Computed values

1. Ba$_{2}$Au$_{2}$Zn intermetallic (space group Immm), in the Ba$_{2}$Rh$_{2}$Zn lattice: HSE03 computed band-gap energy 0.00 eV
2. Pb2SSe (space group R-3m): HSE06 computed band-gap energy 0.84 eV; vs measured: PbS0.5Se0.5 (alloy, Fm-3m): band gap = 0.33 eV (300 K)
3. strontium yttrium gold selenide (SrYAuSe$_{3}$) (space group Cmcm): HSE06 computed band-gap energy 2.02 eV
4. In4GaNSb4 (space group R3m): optB86b-vdW computed band-gap energy 0.00 eV
5. SrCaMgPAs (space group Cmc21), at 0.5 GPa: DD-PBE0 computed band-gap energy 1.88 eV
6. Ge$_{4}$SF$_{6}$ (space group R3), at a pressure of 3 GPa: N12-SX computed band-gap energy 3.87 eV
7. iron indium gallium fluoride (FeInGaF$_{6}$) (space group C2): HSE06 computed band-gap energy 3.64 eV
8. BaSr$_{2}$Tl$_{3}$Sn$_{3}$H$_{3}$ (space group R3): HSE06 computed band-gap energy 0.19 eV
9. KCNSe (space group Pbcm): HSE06@PBE computed band-gap energy 4.71 eV
10. copper cobalt sulfide (CuCoS$_{4}$) (space group P2/m): HSE06 computed band-gap energy 0.00 eV
11. yttrium bismuth telluride (Y$_{6}$BiTe$_{5}$) (space group C2/m): r2SCAN+rVV10 computed band-gap energy 0.00 eV
12. monoclinic double perovskite Sr$_{2}$SmNbO$_{6}$: r2SCAN (remark: 4f levels left out) computed band-gap energy 3.76 eV
13. hexagonal close-packed La: r2SCAN computed band-gap energy 0.00 eV; vs measured: La (fcc, Fm-3m): band gap = 0 eV (a metal, no gap)
14. calcium ruthenium oxide (CaRuO$_{4}$) (space group Pbcn): HSE06 computed band-gap energy 2.12 eV
15. nickel tin fluoride (NiSnF$_{6}$) (space group C2/m): HSE06 computed band-gap energy 5.37 eV
16. RbAsH2 (space group Pmmn): HSE06 computed band-gap energy 2.43 eV
17. Zn$_{3}$CdAl$_{4}$As$_{4}$O$_{4}$ (space group P1): HSE06 computed band-gap energy 1.33 eV
18. TaMoCN (space group Imm2): HSE06 computed band-gap energy 0.00 eV
19. Ta$_{3}$Ti$_{2}$W$_{3}$ intermetallic (space group Immm), [001] axis strained uniaxially by +0.8%: HSE06 computed band-gap energy 0.00 eV
20. LaCdAsO (space group P4/nmm): r2SCAN computed band-gap energy 1.59 eV
21. α-LiAlO$_{2}$ (space group R$\bar{3}$m): HSE06 computed band-gap energy 8.45 eV
22. CaCu$_{2}$In intermetallic (space group Pnma): r2SCAN computed band-gap energy 0.00 eV
23. full-Heusler Ni$_{2}$TiSn: HSE06 computed band-gap energy 0.00 eV; vs measured: band gap = 0 eV (Heusler, a metal, no gap)
24. MoRhCu$_{2}$ intermetallic (space group P4/mmm): HISS (remark: doubtful: it relaxed to a cell whose proportions differ from the given one's by over 8%) computed band-gap energy 0.00 eV
25. TiRhZnAl (space group F-43m): HSE06 computed band-gap energy 0.21 eV
26. strontium gold aluminum silicide (Sr$_{2}$AuAl$_{6}$Si$_{4}$) (space group R$\bar{3}$m): r2SCAN computed band-gap energy 0.00 eV
27. Zr$_{3}$Ti$_{5}$Re intermetallic (space group P1): r2SCAN computed band-gap energy 0.00 eV
28. SrTbIr4 (space group R-3m): r2SCAN (remark: 4f levels left out) computed band-gap energy 0.00 eV
29. V3MnGa2C2 (space group P-3m1), P-3m1 order with 17% unlike pairs: WC computed band-gap energy 0.00 eV
30. RbPa$_{2}$SbS$_{8}$ (space group Cm): HSE06 computed band-gap energy 1.79 eV
31. CsCu2Sc3Te6 (space group C2/m): HSE06 computed band-gap energy 0.64 eV
32. InMoO4F (space group C2/m), -1.5% uniaxial strain along [001]: optB86b-vdW computed band-gap energy 3.95 eV